Sn3O4 [P42/mbc] by r2SCAN => incompressibility 65 GPa
diindium tritelluride [No. 109] by r2SCAN+SOC => intrinsic carrier concentration ni at T = 900 K 2.9e+16 cm^-3
Sr2NbN3 [No. 15], mobile electrons by r2SCAN+SOC => absolute Seebeck coefficient S(T = 900 K) at doping level N = 1e+18 cm⁻³ -793 μV K⁻¹, absolute Seebeck coefficient S(T = 900 K) at doping level N = 1e+19 cm⁻³ -595 μV K⁻¹, absolute Seebeck coefficient S(T = 900 K) at doping level N = 1e+20 cm⁻³ -396 μV K⁻¹, absolute Seebeck coefficient S(T = 900 K) at doping level N = 1e+21 cm⁻³ -198 μV K⁻¹
Ag2ZrTeO6 [R-3], electrons by r2SCAN+SOC => absolute Seebeck coefficient S(T = 900 K) at doping level N = 1e+18 cm⁻³ -624 μV K⁻¹, absolute Seebeck coefficient S(T = 900 K) at doping level N = 1e+19 cm⁻³ -429 μV K⁻¹, absolute Seebeck coefficient S(T = 900 K) at doping level N = 1e+20 cm⁻³ -251 μV K⁻¹, absolute Seebeck coefficient S(T = 900 K) at doping level N = 1e+21 cm⁻³ -107 μV K⁻¹
Ba2ScGaS5 [Cmc21] by r2SCAN+rVV10 => Ba 5p electron count per atom (filled states) 6.0, occupied Ba 5p band center relative to the valence band maximum -11.60 eV, Sc 3d electron count per atom (filled states) 1.6, Ga 4s electron count per atom (filled states) 1.0, occupied Ga 4s band center relative to the valence band maximum -7.30 eV, Ga 4p electron count per atom (filled states) 1.7
Si(110) with a TaSi2 overlayer, with segregated N by r2SCAN => areal energy density of the interface 1.32 J/m2
YAlS3 [Pnma], (010) surface, ending in half a plane of Al over S by r2SCAN => surface energy σ 0.78 J/m2
C16H11MnMoO9S2 [No. 2] by r2SCAN+rVV10 => E_above_hull 346 meV atom⁻¹, cohesive energy 5.17 eV/atom, calculated density 1.98 g cm⁻³
RuCo2GeSi2 [No. 38], uniaxial strain ∥ [001]: +1% by HSE06 => magnetization M 0.32 μB/atom
rubidium chloride [No. 194] by r2SCAN => shear modulus (VRH average) 7.79 GPa, Hill Young's modulus EH 20.20 GPa, relative energy (rocksalt phase = 0) 23.91 meV atom⁻¹, VRH Poisson's ratio 0.296, polycrystalline longitudinal elastic wave velocity vl 3.103 km s⁻¹ [experiment: RbCl (Fm-3m): shear modulus 7.8 GPa, Poisson's ratio 0.268 (298.15 K); RbCl (NaCl structure, Fm-3m): Young's modulus 19.73 GPa (polycrystal, 298 K, Voigt-Reuss-Hill average of single-crystal constants, from single-crystal elastic constants); RbCl (rock salt, Fm-3m): longitudinal speed of sound 3.068 km/s (300 K, Hill average of single-crystal elastic constants, resonance)]
Ca2ZnN2(001) (I4/mmm) with a GaSb(110) (F-43m) overlayer by r2SCAN+rVV10 => work of separation per unit area 0.568 J/m2, minimum distance across the interface d_min 1.91 Å, interface dipole Δ 2.10 eV
Ga substituting for Si at the ZrSi2(010)/Si(001) interface, at a coverage of 0.42 × 10¹⁴ atoms cm⁻² by r2SCAN (remark: an idealized interface; this method failed its lab check) => change in electron barrier height upon doping 0.01 eV